First-principles data

compound & symmetry & observed & theory & result \\
\hline
Na6SeO6 & R-3 & - & r²SCAN & m_e* in the ab plane 0.46 mₑ; electron m* (∥ c) 0.38 mₑ \\
tetragonal SrNi2P2 & I4/mmm, #139 & SrNi2P2 (Immm): superconducting temperature = 1.4 K & isotropic Eliashberg theory in r²SCAN & isotropic Eliashberg T_c (r2SCAN) 2.7 K \\
monoclinic SrCuMgF6 & C2/c, #15 & - & r²SCAN+U & energy above the convex hull 39 meV atom⁻¹; ρ 3.86 g/cm^3 \\
monoclinic Ni5Al & C2/m, #12 & - & r²SCAN & saturation magnetic polarisation J_s 0.39 T; spin polarization P at the Fermi energy -59 % \\